First-principles data

crystal, space group, method, remark, result, lab value
rutile RuO2, -, PBEsol, -, spin magnetic moment of Ru 0.00 μ_B, -
alpha-Cs2MoO4, "Pnma, #62", r2SCAN, -, optical permittivity ε_opt 2.72; ε_0 − ε_∞ 4.60; refractive index n 1.65; optical anisotropy Δn 0.013; R (below E_g) 0.060; optical polarizability 14.1 Å³ per formula unit, -
pyrite-type PdSe2, -, r2SCAN, -, Pd-projected mean phonon frequency 111 1/cm; Se-projected mean phonon frequency 141 1/cm, -
Ba8 Nb15 O48 Ta1, "Cm, #8", r2SCANh, -, calculated band gap 3.5 eV, -
Ba5 Co5 O14, "C2, #5", r2SCAN+U, -, mean atoms-in-molecules (AIM) charge on Ba 1.61 e; mean atoms-in-molecules (AIM) charge on Co 1.60 e; mean atoms-in-molecules (AIM) charge on O -1.15 e, -
Sn3 Sr1 Te4, "Cmmm, #65", r2SCAN+rVV10, -, B/G 1.72; speed of longitudinal sound waves 3.61 km s⁻¹; shear wave velocity 2.07 km s⁻¹; average speed of sound 2.29 km s⁻¹; T_Debye 212 K; lower limit of lattice thermal conductivity 0.42 W/(m·K), -
As1 Hf1 Ni6, "P4/mmm, #123", PBEsol, -, density of states within about 0.2 eV of the Fermi energy 0.467 states/eV per atom, -
C2 Cs1 Ni1 O6, "C2/c, #15", r2SCAN+U, -, mean atomic volume 14 A^3/atom, -
BaNiC2, Amm2, r2SCAN, -, low-frequency dielectric constant 18, -
MgNiSi3, Cmmm, r2SCAN, -, D(E_F) 0.22 per eV per atom, -
chalcopyrite BeGeAs2, -, "HSE06, of the electrons alone, at long wavelengths", -, optical anisotropy Δn 0.015; refractive index n 3.252, -
a-Ge47Se17Te36, -, r2SCAN+rVV10, a learned potential made the glass, density ρ 5.235 g/cm³; E-modulus 27.287 GPa; average coordination number Z 2.953; average bond length 2.634 angstrom; E_form 0.001 eV/atom, -
ScPSe2S2, P-1, r2SCAN+rVV10, -, heat of formation -1.0 eV/atom, -
B2 ZrCo, Pm-3m, r2SCAN, -, mean atomic volume 17 A^3/atom, volume = 16.29 Å³/atom (diffraction)
Bi1 N2 Sb1 Sr6, "Fm-3m, #225", r2SCAN, -, heat of formation -1.1 eV/atom, -
Au2 Ca1 Sr1 Zn1, "Imm2, #44", AM05, without LO-TO splitting, maximum zone-center phonon frequency (no LO-TO splitting) 180 1/cm, -